DFT results

Calculations on electrons as charge carriers in C3 N6 Y2 (C2/m, no. 12) with r²SCAN + SOC yield a largest ratio of power factor to scattering time at 300 K of 14 ×10¹⁰ W/(m K² s), a largest ratio of power factor to scattering time at 600 K of 26 ×10¹⁰ W/(m K² s) and a largest ratio of power factor to scattering time at 900 K of 37 ×10¹⁰ W/(m K² s).

With PET-OMat-S (machine-learned potential), we obtain for CrB-type HfAl (Cmcm) a formation enthalpy of -0.39 eV/atom. In the lab, it shows a formation enthalpy of -79.79 kJ/mol, or -0.4135 eV/atom (direct synthesis calorimetry).

Calculations on Na2US3 (C2/m) with r²SCAN+SOC yield a computed band gap of 0.00 eV.

With r²SCAN+rVV10, we obtain for Br1 Hg1 In1 S1 (P3m1, no. 156) an average net Bader charge per Hg atom of 0.19 e, an average net Bader charge per In atom of 1.12 e, an average net Bader charge per S atom of -0.88 e and an average net Bader charge per Br atom of -0.43 e.

With r2SCAN, we obtain for Fe6 Mo1 Ti2 (I4_1/amd, no. 141) a shear modulus μ of 97 GPa and a modulus of elasticity in tension of 242 GPa.

With r2SCAN, we obtain for DyWO4Cl (C2/m) a frequency of the strongest IR mode of 787 cm⁻¹, an I_IR of the strongest band of 1318 km/mol, an IR intensity summed over all modes of 4844 km/mol and an ω_LO,max of 1008 cm⁻¹.

Calculations on Fe5 Nb1 O24 P6 (P1, no. 1) with r²SCAN+U shifted to the HSE06 gap yield a refractive index at 589 nm for light polarized at 57° to a of 1.89, a n (λ = 589 nm, E at 58° to b) of 1.90 and a refractive index at 589 nm for light polarized at 33° to a of 2.01.

With r²SCAN+U, we obtain for Cu6 Mn9 O20 (P-1, no. 2) a formation enthalpy of -1.57 eV/atom.

With r²SCAN+rVV10, we obtain for a random solid solution of AlxV1−xSb (x = 0.733) (F-43m, no. 216) an average magnitude of the local V spin moment (atomic spheres) of 2.08 μB and an average magnitude of the local Sb spin moment (atomic spheres) of 0.05 μB.

Calculations on Au4 Ca2 Cu1 Si3 (P-4m2, no. 115) with r2SCAN yield a bare conduction-electron plasma energy E_p of 4.98 eV, a minimum unscreened plasma energy over polarizations of 4.03 eV, a lowest-energy plasmon of 13.22 eV, a LSPR quality factor −ε′/ε″ (λ = 633 nm) of 0.40, a solar absorptance of an opaque sample of 39 % and a T_lum (film thickness 10 nm) of 35 %.

With N12, we obtain for InTe (Fm-3m) (-2% uniaxial strain along [111]) a computed band gap of 0.00 eV. In the lab, unstrained InTe (I4/mcm) shows a band gap of 0.22 eV (polycrystal, optical absorption).

With r²SCAN+rVV10, we obtain for C10H11ClN3O4P (P-1, no. 2) a zz component of the P electric-field-gradient tensor in its principal axis system of -4.66 ×10²¹ V/m², a P quadrupolar asymmetry parameter η_Q of 0.15, a zz component of the Cl electric-field-gradient tensor in its principal axis system of 34.4 ×10²¹ V/m², a Cl quadrupolar asymmetry parameter η_Q of 0.12, a magnitude of the Cl quadrupole coupling constant of 68.0 MHz and a position of the highest-frequency peak in the chlorine NQR spectrum of 34.1 MHz.

Calculations on SrFeRuO6 (P312) (at 600 K) with r²SCAN+U yield a median heat-carrier speed in the most thermally conductive direction of 2.3 km/s and a median lifetime of heat-carrying phonons along the direction of highest thermal conductivity of 3.6 ps.

Calculations on the (01-12) surface of C3 N6 Sc2 (R-3c, no. 167) with r2SCAN yield a surface ionization potential of 6.62 eV.

Calculations on Mo1 N1 Ti1 (P4/nmm, no. 129) with HISS yield a DOS within ~0.2 eV of E_F of 0.341 states/eV per atom, a Hill shear modulus of 167.5 GPa, an E_Hill of 422.7 GPa, an elastic constant C11 of 555.8 GPa, an elastic constant C12 of 96.32 GPa and an elastic constant C13 of 201.9 GPa.

Calculations on Cd2 Mg1 O4 Zn1 (R3m, no. 160) (under +3.6% shear between [0001] and [11-20]) with MACE-MPA-0 (machine-learned potential) yield a lowest zone-centre optic mode frequency (negative when imaginary) of 29.64 cm⁻¹.